First-principles data

Y6PtBi2 (P-62m)
functional: r2SCAN+rVV10
mean Bader basin volume (Y): 20.3 Å³
mean Bader basin volume (Pt): 42.4 Å³
mean Bader basin volume (Bi): 44.6 Å³

Mn3AlC(111) slab (Pm-3m), terminated by Mn3Al over C and, on the other side, terminated by C over Mn3Al
functional: r2SCAN meta-GGA
mean surface energy: 2.13 J/m²
mean tensile surface stress averaged over directions: 1.2 N/m

Ga2Se2Te (I41md), Pb substituting for Ga, 1 in 12
functional: PET-OMat-S (machine-learned potential)
substitution energy: 1.19 eV

Mg3Fe2Si3O12 garnet
functional: r2SCAN+U
energy above hull: 70 meV/atom
density: 3.85 g/cm³

ZrPdSb (Pnma)
functional: PET-OMat-S (machine-learned potential)
volume: 20.0 Å³ per atom
experiment: volume = 19.17 Å³/atom (diffraction)

TiNbAlC (P63mc)
functional: r2SCAN meta-GGA
calculated band gap: 0.00 eV

Sc6FeCu5 (Immm)
functional: r2SCAN meta-GGA
shear modulus: 37 GPa
Young's modulus: 99 GPa

NaEr(PO4)F (C2/m)
functional: r2SCAN meta-GGA
rms displacement along one axis at 0 K (Na): 0.074 Å
rms displacement along one axis at 0 K (Er): 0.029 Å
rms displacement along one axis at 0 K (P): 0.038 Å
rms displacement along one axis at 0 K (O): 0.059 Å
rms displacement along one axis at 0 K (F): 0.061 Å

Eu2GeSe4 (P21)
functional: PBEsol+U
remark: signs depend on the cell's orientation
piezoelectric stress coefficient (e34): -0.07 C/m²
piezoelectric stress coefficient (e36): -0.01 C/m²

CsCuAlF6 (Pnma)
functional: r2SCAN+U
quadrupole coupling size (Cu): 158 MHz
highest NQR line (Cu): 79.3 MHz
field gradient Vzz (Al): 1.69 ×10²¹ V/m²
field gradient's asymmetry (Al): 0.10
quadrupole coupling size (Al): 6.00 MHz
highest NQR line (Al): 1.79 MHz

SrNbO2N (Ima2)
functional: r2SCAN meta-GGA
remark: has imaginary modes
electronic permittivity: 5.91
refractive index: 2.43
birefringence: 0.163
reflectance below the gap: 0.174
electronic polarisability: 9.96 Å³ per formula unit
highest polar longitudinal frequency: 991 cm-1

BaSrMoWO8 (I-4m2)
functional: LDA+U
mean electronic relative permittivity: 3.253
long-wavelength refractive index (mean over directions): 1.804
birefringence (extraordinary less ordinary index): 0.110

Sr6ZnOs2O12 (C2/m)
functional: r2SCAN meta-GGA
distance to the next valence band of its spin: 0.01 eV

WSb2O6 (P-1), electrons in the conduction band
functional: r2SCAN + spin-orbit coupling
highest power factor over relaxation time (300 K): 6.5 ×10¹⁰ W/(m K² s)
highest power factor over relaxation time (600 K): 12 ×10¹⁰ W/(m K² s)
highest power factor over relaxation time (900 K): 17 ×10¹⁰ W/(m K² s)

TiSiGe (Amm2)
functional: r2SCAN meta-GGA
volume: 15.1 Å³ per atom

Rb2GeAs2 (Ibam)
functional: r2SCAN+rVV10 shifted to the HSE06 gap
calculated onset above band gap: 0.31 eV
onset of direct absorption at 10 per μm: 2.23 eV
direct absorption at 589 nm: 3.6 per μm
efficiency of an ideal solar cell 0.5 μm thick by direct absorption: 19.3 %

NaZnP (P4/nmm)
functional: HSE06 + spin-orbit coupling
undoped Seebeck coefficient (a, 900 K): -209 μV/K

SnPb2O4 (P1)
functional: DFT-LDA
formation energy: -1.36 eV per atom

MoSi2-type Ti2Pd (I4/mmm)
functional: r2SCAN meta-GGA
mean linear thermal expansion at 300 K: 10.3 ppm/K
fully quasi harmonic thermal expansion at 300 K: 11.0 ppm/K
mean Gruneisen parameter at 300 K: 1.87
thermal pressure at 300 K: 4.6 MPa/K
zero point swelling: 0.40 % of volume

Al0.1875Ga0.8125As0.6875P0.3125/AlAs on GaAs(001)
functional: HSE06 + spin-orbit coupling
electron barrier from the first layer into the second: -0.192 eV
hole barrier from the first layer into the second: 0.387 eV
calculated first layer's gap: 1.776 eV
calculated second layer's gap: 1.971 eV

Mn3Se2S (Cc)
functional: r2SCAN+rVV10
largest atomic moment: 4.14 μB
magnetisation: 0.00 T
lead of parallel spins over the best other order: -166 meV per magnetic atom

D019 Ni3Sn, (0001) in-plane biaxial strain of +1.6%
functional: r2SCAN meta-GGA
remark: without LO-TO splitting
highest zone-center phonon frequency: 273 cm⁻¹

CaNiRh2Ga4 (R-3m)
functional: r2SCAN meta-GGA
states at the Fermi level per eV per atom of its element (Ca 3d): 0.37
states at the Fermi level per eV per atom of its element (Ni 3d): 0.62
states at the Fermi level per eV per atom of its element (Rh 4d): 0.63
states at the Fermi level per eV per atom of its element (Ga 4s): 0.051
states at the Fermi level per eV per atom of its element (Ga 4p): 0.32

MnFeAs (P-62m)
functional: r2SCAN meta-GGA
electrons per atom (filled shells, As 4p): 4.1
band centre from the Fermi level (filled shells, As 4p): -4.85 eV

MgCdSn2P2As2 (P1), uniaxial [100] strain of +3%
functional: r2SCAN meta-GGA
volume: 26.8 Å³ per atom

Mg3WO6 (R-3), Sm substitutional on Mg, in the growth environment that most promotes this defect
functional: r2SCAN with HSE06 band edges
remark: further charges may be stable
formation energy with Fermi level at valence band top (charge +1): -2.49 eV
formation energy with Fermi level at valence band top (charge 0): 1.12 eV

HfSe (P-6m2), lattice parameters set to TiSe values
functional: HSE06 hybrid DFT
remark: without LO-TO splitting
highest zone-center phonon frequency: 295 cm⁻¹

GdRhTe (F-43m)
functional: r2SCAN meta-GGA
energy above hull: 0.0 meV/atom
cohesive energy: 5.12 eV/atom
density: 9.19 g/cm³
formation energy with spin-orbit coupling: -1.203 eV/atom

Ta3Nb2Te4 (Cm)
functional: HSE06 hybrid DFT
calculated band gap: 0.00 eV

LaMgInSn (Pmmm)
functional: r2SCAN meta-GGA
absorption of a small sphere in water (400 to 700 nm): 20 μm²/μm³
absorption of a small sphere in water (700 to 1350 nm): 4.5 μm²/μm³

K2PmPuTe4 (P2/m)
functional: HSE06 hybrid DFT
remark: 4f levels left out
calculated least direct gap: 1.84 eV

YNi4Si(110) slab (Cmmm), non-spin-polarized
functional: r2SCAN meta-GGA
surface energy: 1.97 J/m²